Computed values

As measured, GeO2 (P42/mnm) has a linear thermal expansion coefficient of 4.51 10⁻⁶/K (tetragonal, 300 K, directional average), a Grüneisen parameter of 1.166 (rutile, 293 K, thermal, from Hill average bulk modulus, ultrasonic pulse), a heat capacity of 50.166 J/(mol K) (crII, 298.15 K) and a standard entropy of 9.5 cal/(mol K) (tetragonal, 298 K).
Q: What does PBEsol give for argutite (GeO2)?
A: The mean linear thermal expansion coefficient at 300 K is 5.593 10⁻⁶/K, the mean Grüneisen parameter at 300 K is 1.224, the heat capacity at constant pressure at 300 K is 52.38 J/(mol K) and the entropy at 298.15 K is 42.33 J/(mol K).

Experimentally, HgS (F-43m) has a heat capacity of 48.54 J/(mol K) (metacinnabar, 298 K) and a standard entropy of 19.9 cal/(mol K) (metacinnabar).
Q: What does PBEsol give for β-HgS (F-43m)?
A: The mean Grüneisen parameter at 300 K is 0.264, the heat capacity at constant pressure at 300 K is 47.02 J/(mol K) and the entropy at 298.15 K is 88.20 J/(mol K).

Task: estimate the a learned potential, quasi-harmonic to first order, at constant pressure, on a structure that the potential relaxed and DFT didn't result for TbHg3 (P63/mmc).
Answer: heat capacity at constant pressure at 300 K by a learned potential 102.8 J/(mol K)

Task: estimate the self-consistent phonons (a learned potential corrected by r²SCAN, on DFT's structure as the potential relaxed it when warm) result for CsGaSiO4 (P6_3).
Answer: temperature from which it is stable by SCPH in a potential corrected to r2SCAN 0.0 K, static frequency of the softest mode that doubles the cell at 300 K by SCPH in a potential corrected to r2SCAN 34 cm⁻¹, static frequency of the lowest optical mode at Γ at 300 K by SCPH in a potential corrected to r2SCAN 60 cm⁻¹, lowest static frequency in the superlattice at 300 K by SCPH in a potential corrected to r2SCAN 34 cm⁻¹, vibrational entropy at 300 K by SCPH in a potential corrected to r2SCAN 155.4 J/(mol K) and vibrational free energy at 300 K by SCPH in a potential corrected to r2SCAN 39.7 meV per atom

Q: What does PBEsol give for CaMg2Bi2 (P-3m1) (at 2 GPa)?
A: The lowest optical phonon at the zone centre (negative if imaginary) is 60.06 cm⁻¹, the mean linear thermal expansion coefficient at 300 K is 12.65 10⁻⁶/K, the thermal expansion coefficient across the c axis at 300 K is 11.10 10⁻⁶/K, the thermal expansion coefficient along the c axis at 300 K is 15.77 10⁻⁶/K, the mean Grüneisen parameter at 300 K is 1.254 and the heat capacity at constant pressure at 300 K is 120.40 J/(mol K).

Q: What does PBEsol, harmonic give for MnGeN2 (P-4m2)?
A: The ratio of the lowest phonon gap's upper edge to its lower (1 if there is no gap) by PBEsol is 1.32, the zero-point energy by PBEsol is 73.6 meV per atom, the vibrational entropy at 298 K by PBEsol is 72.8 J/(mol K) and the harmonic heat capacity at 298 K by PBEsol is 72.0 J/(mol K).

Task: estimate the a learned potential, quasi-harmonic to first order, at constant pressure, on a structure that the potential relaxed and DFT didn't result for calcium rhodium antimonide (Ca5Rh6Sb6) (Im-3m).
Answer: heat capacity at constant pressure at 300 K by a learned potential 410 J/(mol K)

In the lab, Mg (P63/mmc) shows a linear thermal expansion coefficient of 24.8 10⁻⁶/K (hcp, polycrystal, 298 K), a Grüneisen parameter of 1.5, a heat capacity of 24.79 J/(mol K) and a standard entropy of 32.7 J/(mol K) (298.15 K, evaluated compilation).
Q: What does PET-OMAD-S (machine-learned potential) give for hcp Mg (P6_3/mmc)?
A: The mean linear thermal expansion coefficient at 300 K is 25.84 10⁻⁶/K, the mean Grüneisen parameter at 300 K is 1.581, the heat capacity at constant pressure at 300 K is 24.35 J/(mol K) and the entropy at 298.15 K is 31.41 J/(mol K).

Task: estimate the PET-MAD, harmonic (on a structure that the potential relaxed and DFT didn't) result for the Ca-Au-Al compound CaAu2Al2 (P4/nmm) (element: Ca).
Answer: ratio of the lowest phonon gap's upper edge to its lower (1 if there is no gap) by a learned potential 1.2, zero-point energy by a learned potential 30.9 meV per atom, vibrational entropy at 298 K by a learned potential 181.5 J/(mol K), harmonic heat capacity at 298 K by a learned potential 116.5 J/(mol K), mean frequency of Ca's vibrations by a learned potential 153 cm⁻¹ and root-mean-square displacement of Ca along one axis at 298 K by a learned potential 0.103 Å

As measured, CaSe (Fm-3m) has a heat capacity of 11.5 cal/(mol K) (298.15 K) and a standard entropy of 67 J/(mol K) (single crystal, 298 K).
Task: estimate the PBEsol result for rock-salt CaSe (Fm-3m).
Answer: mean linear thermal expansion coefficient at 300 K 14.60 10⁻⁶/K, mean Grüneisen parameter at 300 K 1.465, heat capacity at constant pressure at 300 K 48.48 J/(mol K) and entropy at 298.15 K 69.66 J/(mol K)

Task: estimate the PBEsol result for tetragonal LiInO2.
Answer: lowest optical phonon at the zone centre (negative if imaginary) 125.8 cm⁻¹, mean linear thermal expansion coefficient at 300 K 15.31 10⁻⁶/K, mean Grüneisen parameter at 300 K 1.272, heat capacity at constant pressure at 300 K 83.68 J/(mol K) and entropy at 298.15 K 86.24 J/(mol K)

Task: estimate the harmonic phonons (r²SCAN+U, with PBEsol+U's Born charges) result for lithium chromium oxide (Li2CrO3) (C2/c).
Answer: mean phonon frequency by r2SCAN+U 417 cm⁻¹, top of the phonon spectrum by r2SCAN+U 880 cm⁻¹, zero-point energy by r2SCAN+U 77.5 meV per atom and harmonic heat capacity at 298 K by r2SCAN+U 106.8 J/(mol K)